First-principles data

rock salt barium telluride by DFT-LDA -> atomic volume 40.6 Å³ per atom; vs observed: volume = 42.62 Å³/atom (diffraction)
CdFeO₃ (R3̄) by r2SCAN meta-GGA -> theoretical density 6.26 g/cm^3, energy relative to competing phases 31 meV atom⁻¹, cohesive energy of the solid 4.17 eV/atom, D(EF) 0.24 per eV per atom
KOsF₆ (potassium hexafluoroosmate(V)) (R3̄) by r²SCAN+rVV10 -> K0 26 GPa
TaNiSi2 (Pmn21), (100) surface, 6.1 Å film by r2SCAN meta-GGA -> electronic density of states near the Fermi level (within about 0.2 eV) 0.523 states/eV per atom
PtAgCu2 (I-4m2) by r2SCAN meta-GGA (remark: without LO-TO splitting) -> highest-frequency Γ mode without LO–TO splitting 209 cm^-1
SiGe (R-3m), +3% biaxial strain in the (10-10) plane by PET-OMat-S (machine-learned potential) -> lowest ω_opt(Γ) (< 0 if imaginary) 88.45 cm^-1
Na₂PbP₄O₁₂ (P4/nbm) by HSE06 hybrid DFT -> formation enthalpy -2.21 eV/atom
Mg2FeO4 (C2/m), double counting: following, kelvin: 600 by PBEsol+DMFT at 600 K, paramagnetic -> DMFT band gap in the paramagnetic phase 0.8 eV, DMFT long-time local moment along one axis in the paramagnetic state, maximum over sites 3.8 μB, maximum instantaneous local moment along a single axis (DMFT) 3.93 μB